{"compound": "Na3VB6O13", "space_group": "P212121", "method": "r2SCAN0", "computed direct band gap [eV]": 6.44}
{"compound": "LiNpF4", "space_group": "C2/c", "method": "HSE06", "computed direct band gap [eV]": 4.03}
{"compound": "Cs2Mn3Br8", "space_group": "C2/m", "method": "HSE06", "computed direct band gap [eV]": 4.42}
{"compound": "BaMg2Al2N4", "space_group": "Cm", "method": "HSE06", "computed direct band gap [eV]": 3.57, "computed Eg (with SOC) [eV]": 3.35}
{"compound": "MgCo4(P2O7)4", "space_group": "P1", "method": "HSE06", "computed direct band gap [eV]": 0.97}
{"compound": "GaSb", "space_group": "P42/mnm", "method": "r2SCAN+rVV10", "computed direct band gap [eV]": 0.56, "computed Eg (with SOC) [eV]": 0.17, "experiment": "GaSb (zinc blende, F-43m): band gap = 0.81 eV (0 K, temperature-dependent photoluminescence); GaSb (zincblende, F-43m): band gap = 0.81 eV (4 K)"}
{"compound": "K2Ti4O9", "space_group": "C2/m", "method": "HSE06", "computed direct band gap [eV]": 4.88, "experiment": "band gap = 3.54 eV (optical absorption edge)"}
{"compound": "B1 LuN", "system": "structure from r2SCAN relaxation", "method": "r2SCANh", "computed direct band gap [eV]": 1.54, "experiment": "smallest direct gap = 1.6 eV (optical interband edge)"}
{"compound": "AgNb2Br2F12", "space_group": "P-1", "method": "HSE06", "computed direct band gap [eV]": 1.69}
{"compound": "LiPbLaSe3", "space_group": "P21/m", "method": "HSE06", "computed direct band gap [eV]": 2.31, "computed Eg (with SOC) [eV]": 2.07, "computed direct band gap with SOC [eV]": 2.12}
{"compound": "TlCuMnSe2", "space_group": "I-4m2", "method": "HSE06", "computed direct band gap [eV]": 1.97, "computed Eg (with SOC) [eV]": 1.65}
{"compound": "Na2CN2", "space_group": "R-3m", "method": "r²SCAN", "computed direct band gap [eV]": 3.31}
{"compound": "BaCu2S2", "space_group": "I41/amd", "method": "HSE06", "computed direct band gap [eV]": 2.71, "computed Eg (with SOC) [eV]": 2.71, "experiment": "BaCu2S2 (α, Pnma): band gap = 2.3 eV"}
{"compound": "NiVTe2", "space_group": "Pmna", "method": "HSE06", "computed direct band gap [eV]": 0.55}
{"compound": "Fr2ReBr6", "space_group": "Fm-3m", "method": "HSE06", "computed direct band gap [eV]": 2.87}
{"compound": "orthorhombic SrZrO3", "space_group": "Pnma", "system": "structure from r2SCAN relaxation", "method": "r2SCAN0", "computed direct band gap [eV]": 6.50}
{"compound": "Sr2FeO4", "space_group": "P21/c", "method": "HSE06", "computed direct band gap [eV]": 2.45}
{"compound": "C27H41NO8S", "space_group": "P1", "method": "HSE06", "computed direct band gap [eV]": 4.48, "computed Eg (with SOC) [eV]": 4.48}
{"compound": "Na2Sc2MoO6", "space_group": "C2/m", "method": "HSE06", "computed direct band gap [eV]": 1.70}
{"compound": "Na3TlO2", "space_group": "Pnma", "method": "HSE06", "computed direct band gap [eV]": 3.08, "computed Eg (with SOC) [eV]": 2.68, "computed direct band gap with SOC [eV]": 3.02}
{"compound": "Tl2PtRh2Se6", "space_group": "C2/m", "method": "r2SCAN+rVV10", "computed direct band gap [eV]": 0.49, "computed Eg (with SOC) [eV]": 0.10}
{"compound": "CuZn2AlTe4", "space_group": "I-42m", "method": "HSE06", "computed direct band gap [eV]": 2.19}
{"compound": "KAg2BiCl6", "space_group": "R3", "method": "r2SCAN+rVV10", "computed direct band gap [eV]": 3.00, "computed Eg (with SOC) [eV]": 2.09}
{"compound": "C16H12Cl2F2N2", "space_group": "P21/c", "method": "r2SCAN+rVV10", "computed direct band gap [eV]": 3.23}
{"compound": "HfTiON2", "space_group": "Ibca", "method": "r2SCANh", "computed direct band gap [eV]": 2.30, "computed Eg (with SOC) [eV]": 2.29, "crystal density [g/cm3]": 7.81, "E_compound − E_competing phases [meV per atom]": 139}
{"compound": "Hf3O3N2", "space_group": "Cmcm", "method": "HSE06", "computed direct band gap [eV]": 4.73}
{"compound": "Sn2P2Se6", "space_group": "P21/c", "system": "based on the r²SCAN-rVV10 crystal structure", "method": "G₀W₀@r2SCAN", "computed direct band gap [eV]": 2.13, "experiment": "band gap = 1.73 eV (single crystal)"}
{"compound": "C15H24N2O4", "space_group": "P1", "method": "HSE06", "computed direct band gap [eV]": 5.27, "computed Eg (with SOC) [eV]": 5.13}
{"compound": "CeGaTe2", "space_group": "P21/m", "method": "HSE06", "computed direct band gap [eV]": 1.58}
{"compound": "C15H15N3OS", "space_group": "P-1", "method": "r2SCAN+rVV10", "computed direct band gap [eV]": 2.63}
{"compound": "In2GeS", "space_group": "I-42d", "method": "HSE06", "computed direct band gap [eV]": 0.68, "computed Eg (with SOC) [eV]": 0.66}
{"compound": "TaOBr3", "space_group": "P21/m", "method": "HSE06", "computed direct band gap [eV]": 3.54}